Simulation summary

formula & symmetry & measured & method & remark & formation energy [eV per atom] \\
\hline
LaMgB3O7 & Cmme, orthorhombic & - & r²SCAN & - & -3.02 \\
ZrIr & Pm-3m, cubic & - & LDA & - & -0.77 \\
LiAg6Au & Fm-3m, cubic & - & r²SCAN & - & -0.09 \\
GaCr5S8 & Cm & - & r²SCAN & - & -0.94 \\
Pt2Se3 & R-3m, rhombohedral & - & LDA & doubtful: it includes the strain energy of another functional's geometry & -0.23 \\
PuAl4 & Imma, orthorhombic & formation enthalpy -181 kJ/mol & r²SCAN & - & -0.32 \\
CaGe4O9 & C2, monoclinic & - & r²SCAN & - & -2.06 \\
Sc3Ga2Al2N7 & R-3m & - & PET-OMat-S (machine-learned potential) & - & -1.16 \\
Ta3Tl2S6 & R32, rhombohedral & - & PET-MAD-S 1.6 (machine-learned potential) & - & -1.15 \\
HfNb3C4 & Cmmm, orthorhombic & - & r²SCAN & - & -0.76 \\
InN & - & formation enthalpy -4.1 kcal/mol, or -0.0889 eV/atom (298.15 K) & r²SCAN+rVV10 & - & -0.15 \\
RbAuCl4 & C2/c, monoclinic & formation enthalpy -614 kJ/mol (isoperibol solution calorimetry) & RPBE & - & -0.97 \\